{"compound": "rhombohedral Mg1 O5 Zn4", "space_group": "#160", "method": "DFT-r2SCAN", "formation energy from the elements [eV/atom]": -1.87}
{"compound": "tetragonal Co1 Ga3", "space_group": "#136", "method": "DFT-r2SCAN", "temperature coefficient of resistivity at 300 K [% per K]": 0.35, "resistivity ρ at T = 77 K [μΩ cm]": 14, "8 nm wire resistivity at 300 K along the best of three axes [μΩ cm]": 120, "current-weighted electron mean free path at 300 K [nm]": 5.9, "Drude relaxation time at 300 K [fs]": 11, "κe (Wiedemann–Franz, 300 K) [W m-1 K-1]": 10}
{"compound": "Bi3Ta/amorphous HfSiO4 interface", "method": "r2SCAN with HSE06 band edges", "remark": "a learned potential made the glass; doubtful", "Schottky barrier Φp [eV]": 4.319}
{"compound": "pyrite CuTe2", "method": "PBEsol with spin–orbit coupling", "electron-phonon coupling strength": 0.49, "relative contribution of the three lowest phonon branches to λ [%]": 16, "superconducting critical temperature Tc [K]": 0.66, "superconducting critical temperature Tc (anisotropic calculation) [K]": 0.67, "McMillan Tc [K]": 0.75, "superconducting transition temperature from the Allen–Dynes formula [K]": 0.77, "expt.": "electron–phonon coupling constant 0.5 (by McMillan's formula, from Tc and the Debye temperature), superconducting temperature 1.3 K (roughly, by transport and specific heat, on a single crystal)"}
{"compound": "triclinic O10 Si3 Sr1 Y2", "space_group": "#2", "system": "substitutional N on the O site, site 2i at 0.24 0.89 0.49, in the growth that favours it most", "method": "r2SCAN with HSE06 band edges", "defect formation energy at the valence band maximum (q = 0) [eV]": 2.14, "defect formation energy at the valence band maximum (q = -1) [eV]": 4.83}
{"compound": "monoclinic CsOH·3H2O", "space_group": "#14", "system": "vacant H site, site 4e at 0.35 0.66 0.41", "method": "DFT-HSE06", "charge-state transition level (2+/3+) referenced to the VBM [eV]": 0.88, "charge-state transition level (2+/3+) under the CBM [eV]": 5.63, "charge-state transition level (+/2+) referenced to the VBM [eV]": 2.01, "charge-state transition level (+/2+) under the CBM [eV]": 4.50, "charge-state transition level (-/+) referenced to the VBM [eV]": 2.40, "charge-state transition level (-/+) under the CBM [eV]": 4.11}
{"compound": "a-As23Te41Se36", "method": "r2SCAN+rVV10", "remark": "a learned potential made the glass; this method failed its lab check; its conductivities tend to be low", "vibrational thermal conductivity at 600 K in the Allen–Feldman model [W m-1 K-1]": 0.135}
{"compound": "diamond (C)", "system": "substitutional Br", "method": "r2SCAN with HSE06 band edges", "number of unpaired spins in charge state +3": 0.00, "number of unpaired spins in charge state +2": 1, "number of unpaired spins in charge state +1": 0.00, "number of unpaired spins in charge state 0": 1, "number of unpaired spins in charge state -1": 2}
{"compound": "orthorhombic Ca1 Co2 Ga1", "space_group": "#51", "method": "DFT-r2SCAN", "average partial charge on calcium by Bader partitioning [e]": 1.33, "average partial charge on cobalt by Bader partitioning [e]": -0.32, "average partial charge on gallium by Bader partitioning [e]": -0.70}
{"compound": "monoclinic Cs3 Se6 U2 Y1", "space_group": "#12", "method": "r2SCAN+rVV10 shifted to the HSE06 gap", "computed onset–gap separation (E_onset − E_gap) [eV]": 0.00, "lowest photon energy with direct absorption coefficient α_dir ≥ 10 μm⁻¹ [eV]": 1.32, "direct contribution to the absorption coefficient at 589 nm [per μm]": 13, "maximum theoretical PV efficiency for a 0.5-micrometer-thick absorber (direct absorption only) [%]": 32.6}
{"compound": "tetragonal Na1 Sb1 Zn1", "space_group": "#129", "method": "DFT-r2SCAN", "electric field gradient asymmetry η at the antimony nucleus": 0.00, "Sb NQCC (absolute value) [MHz]": 9.11, "highest nuclear quadrupole resonance frequency of antimony [MHz]": 2.73}
{"compound": "trigonal Al1 La1 O6 W1", "space_group": "#149", "method": "GAM", "remark": "doubtful", "hole effective mass (harmonic mean over directions) [m_e]": 2.338}
{"compound": "MoO3(100) on top of Ca3BN3(100)", "method": "r2SCAN+rVV10 with HSE06 band edges", "valence band offset ΔEv (positive if lower in Ca3BN3) [eV]": -3.19, "conduction band offset ΔEc (positive if lower in Ca3BN3) [eV]": -1.28}
{"compound": "trigonal S8 Sn1 V1 W2", "space_group": "#156", "method": "rev-vdW-DF2", "volume [Å³/atom]": 19.0}
{"compound": "tetragonal Bi1 K2 Mg2 Sb1", "space_group": "#99", "method": "rSCAN", "remark": "doubtful: it includes the strain energy of another functional's geometry", "formation energy from the elements [eV/atom]": -0.67}
{"compound": "IrO2(110)–ML SnS interface", "method": "r2SCAN+rVV10 with HSE06 band edges", "remark": "the sheet didn't stay whole; this method failed a lab check: a barrier's change between two contacts, against spectra", "Schottky barrier Φn [eV]": 1.10, "Schottky barrier Φp [eV]": 1.04}